Compound, Space group, Theory, Remark, Result, experiment
cubic CoRuP, F-43m, hybrid DFT (HSE06), -, sizes of the largest moments within atomic spheres (Co) 1.36 μB, -
tetragonal K2NiF4, I4/mmm, hybrid DFT (HSE06), -, sizes of the largest moments within atomic spheres (Ni) 1.75 μB, "ordered moment 2 μB (K2NiF4 type, for Ni)"
trigonal BaMgRu2O8, P-3, hybrid DFT (HSE06), -, sizes of the largest moments within atomic spheres (Ru) 0.84 μB; sizes of the largest moments within atomic spheres (O) 0.25 μB, -
Na2Fe(SO4)2·4H2O, P21/c, hybrid DFT (HSE06), -, sizes of the largest moments within atomic spheres (Fe) 3.51 μB, -
orthorhombic Sr2NiSi, Amm2, hybrid DFT (HSE06), -, sizes of the largest moments within atomic spheres (Ni) 0.26 μB, -
monoclinic FeSn2O2Cl2, C2/m, hybrid DFT (HSE06), -, sizes of the largest moments within atomic spheres (Fe) 3.38 μB, -
orthorhombic GdBiCr2O8, Imm2, hybrid DFT (HSE06), -, sizes of the largest moments within atomic spheres (Gd) 6.89 μB; sizes of the largest moments within atomic spheres (Cr) 0.79 μB, -
trigonal Ba3ZnFe2O9, P-3m1, hybrid DFT (HSE06), -, sizes of the largest moments within atomic spheres (Fe) 3.10 μB, -
trigonal TlZnCrCl6, P312, hybrid DFT (HSE06), -, sizes of the largest moments within atomic spheres (Cr) 2.77 μB, -
triclinic C13H13CuKN2O3S, P-1, hybrid DFT (HSE06), -, sizes of the largest moments within atomic spheres (Cu) 0.71 μB, -
orthorhombic HoFeO3, Pnma, hybrid DFT (HSE06), 4f moments left out, sizes of the largest moments within atomic spheres (Fe) 3.98 μB, "ordered moment 4.6 μB (for Fe, neutron diffraction)"
monoclinic Cs2VOF4·H2O, C2/c, hybrid DFT (HSE06), -, sizes of the largest moments within atomic spheres (V) 0.73 μB, -
monoclinic Sr2BiFeO6, P2_1/c, hybrid DFT (HSE06), -, sizes of the largest moments within atomic spheres (Fe) 4.00 μB, -
trigonal PbVTeO6, P-31c, hybrid DFT (HSE06), -, sizes of the largest moments within atomic spheres (V) 0.80 μB, -
rhombohedral Cs2ZnV3F12, R-3m, hybrid DFT (HSE06), -, sizes of the largest moments within atomic spheres (V) 1.78 μB, -
monoclinic Na2ZnMnO4, P2/m, hybrid DFT (HSE06), -, sizes of the largest moments within atomic spheres (Mn) 2.71 μB, -
triclinic Cs2Cu3CoF10, P-1, hybrid DFT (HSE06), -, sizes of the largest moments within atomic spheres (Co) 2.63 μB; sizes of the largest moments within atomic spheres (Cu) 0.83 μB, -
monoclinic Sn2P5O15, Pc, hybrid DFT (HSE06), -, sizes of the largest moments within atomic spheres (Sn) 0.19 μB, -
rhombohedral La7MnCl12, R-3, hybrid DFT (HSE06), -, sizes of the largest moments within atomic spheres (Mn) 1.04 μB; sizes of the largest moments within atomic spheres (La) 0.15 μB, -
monoclinic Mg2FeWO6, P2_1/c, hybrid DFT (HSE06), -, sizes of the largest moments within atomic spheres (Fe) 3.37 μB, -
trigonal TlMnSbI6, P312, hybrid DFT (HSE06), -, sizes of the largest moments within atomic spheres (Mn) 4.62 μB, -
orthorhombic Rb2NaMoOF5, Fmm2, hybrid DFT (HSE06), -, sizes of the largest moments within atomic spheres (Mo) 0.92 μB, -
TlPdF6, P-1, hybrid DFT (HSE06), -, sizes of the largest moments within atomic spheres (Pd) 0.63 μB, -
triclinic KFeH4P4O14, P-1, hybrid DFT (HSE06), -, sizes of the largest moments within atomic spheres (Fe) 4.12 μB, -
Ca2Mn2Si4O11(OH)4·2H2O, C2, hybrid DFT (HSE06), -, sizes of the largest moments within atomic spheres (Mn) 3.36 μB, -
triclinic C16H20CuN14, P-1, hybrid DFT (HSE06), -, sizes of the largest moments within atomic spheres (Cu) 0.73 μB, -
monoclinic Li2FeSiO4, P2_1/c, hybrid DFT (HSE06), -, sizes of the largest moments within atomic spheres (Fe) 3.33 μB, -
tetragonal Ba5Y8Co4O21, I4/m, hybrid DFT (HSE06), -, sizes of the largest moments within atomic spheres (Co) 2.52 μB, -
Ca2AlTiO6, C2/m, hybrid DFT (HSE06), -, sizes of the largest moments within atomic spheres (O) 0.18 μB, -
LiTl2Cr3F12, C2, hybrid DFT (HSE06), -, sizes of the largest moments within atomic spheres (Cr) 2.40 μB, -
orthorhombic PtRhO4, Cmmm, hybrid DFT (HSE06), -, sizes of the largest moments within atomic spheres (Rh) 0.45 μB, -
trigonal AcCr(PO4)2, P-3, hybrid DFT (HSE06), -, sizes of the largest moments within atomic spheres (Cr) 2.45 μB, -